1. Ce₃Al in P6₃/mmc: r2SCAN formation enthalpy -0.21 eV atom⁻¹; vs observed: formation enthalpy = -22 kcal/mol (298 K)
2. C₉H₂₇Ge₄ in R3̄: r2SCAN+rVV10 electron effective mass 0.88 m_0
3. In₂PSb in P4̄m2: MACE-MPA-0 (machine-learned potential) B_0 52 GPa
4. Zr-Ta-Al-O glass (cation ratio Zr:Ta:Al = 52:38:10): r2SCAN+rVV10 (remark: a learned potential made the glass) density ρ 6.334 g/cm³, E-modulus 116.481 GPa, ⟨CN_cation⟩ 6.000, mean bond length 2.050 Å, E_form -3.356 eV atom⁻¹
5. AuPb₃ in I4̄2m: r2SCAN spectral width of the indefinite-permittivity range 0.00 eV, average imaginary part of the interband relative permittivity (800–2500 nm) 84
6. Mn3V2O8 in P-1, on the lattice of Zn3V2O8: r2SCAN (remark: without LO-TO splitting) highest phonon wavenumber at q = 0 (without LO–TO splitting) 851 cm⁻¹
7. Cs₂NbI₂Cl₄ in I4/mmm: r2SCAN+rVV10 cell volume per atom 34.3 A^3/atom
8. Li2Bi2ZrO4Se2 in I4/mmm: r2SCAN+rVV10 reciprocal of the direction-averaged inverse hole effective mass 0.658 m_0
9. FeSi-type ruthenium monosilicide in P2₁3, +3% uniaxial strain along [001]: rVV10 lowest zone-center optical phonon frequency (negative if imaginary) 152.8 cm⁻¹
10. rucklidgeite (PbBi₂Te₄) in R3̄m, electrons: HSE06+SOC peak τ-scaled power factor σS²/τ at 300 K under the constraint abs(S) ≥ 100 μV K⁻¹ 2.5 ×10¹⁰ W/(m K² s), peak τ-scaled power factor σS²/τ at 600 K under the constraint abs(S) ≥ 100 μV K⁻¹ 4.8 ×10¹⁰ W/(m K² s)
11. IrSbS in Pca21: PET-OMAD-S (machine-learned potential) cell volume per atom 18.3 A^3/atom; vs observed: volume = 18.23 Å³/atom (diffraction)
12. VNi₁₂Ge₃ in P4/mmm: r2SCAN magnetization M 0.00 μ_B/atom